r2SCAN gives Sc20Si12C (P2/m, #10) an elastic modulus c11 of 151 GPa, an elastic modulus c12 of 37.3 GPa, an elastic modulus c13 of 36.8 GPa, an elastic modulus c22 of 224 GPa, an elastic modulus c23 of 53.7 GPa and an elastic modulus c33 of 225 GPa.
r2SCAN gives Ba2AgAuZn (P21/m, #11) a Bader partial charge averaged over Ba sites of 1.15 e, a Bader partial charge averaged over Ag sites of -1.06 e, a Bader partial charge averaged over Au sites of -1.06 e and a Bader partial charge averaged over Zn sites of -0.17 e.
AM05 predicts that Co7Al (Fm-3m, #225) (biaxial ε∥ = +2.25%, (001) plane) has a magnetization M of 1.14 μB per atom.
PBEsol+DMFT at 600 K with a fixed double counting gives Ti2Fe3Al (Cmcm) (double counting: fixed, bands: pbesol, kelvin: 600) a magnetic-ion contribution to the states at the poorer edge of the DMFT gap (0 if there is no gap or a wide band sets it) of 0.00 %.
r2SCAN gives NaNbO3 (R3c) an EFG Vzz (Na) of 0.64 ×10²¹ V/m², a Na quadrupolar asymmetry parameter ηQ of 0.00, a Na quadrupolar coupling magnitude of 1.62 MHz, a highest-frequency Na NQR line of 0.811 MHz, an EFG Vzz (Nb) of 3.04 ×10²¹ V/m² and a Nb quadrupolar asymmetry parameter ηQ of 0.00. When NaNbO3 (Pmc21) is measured, the quadrupole coupling is 2.1 MHz (for Na, for ²³Na, the larger of two sites, by nuclear magnetic resonance, on a sample made by solid-state synthesis) and the field gradient asymmetry is 0.7 (for Nb, give or take 0.1, by nuclear magnetic resonance).
r2SCAN with HSE06 band edges predicts that Nb4N5 on GaN(000-1) (remark: this method failed its lab check) has a ΦBn of 1.64 eV and a ΦBp of 1.51 eV.
r2SCAN predicts that the CrFe3Al2(021) surface (Cmmm, #65) (terminated by a half layer of Fe over Al) has an average surface energy of the two slab faces of 2.35 J/m² and an isotropic part of the mean tensile surface stress of 1.1 N/m.
r2SCAN predicts that Ti4SnC2As (P-6m2, #187) has a CIELAB lightness L* of 74, a CIELAB a* of -1, a CIE 1976 b* coordinate of 2 and a chroma C* of 2.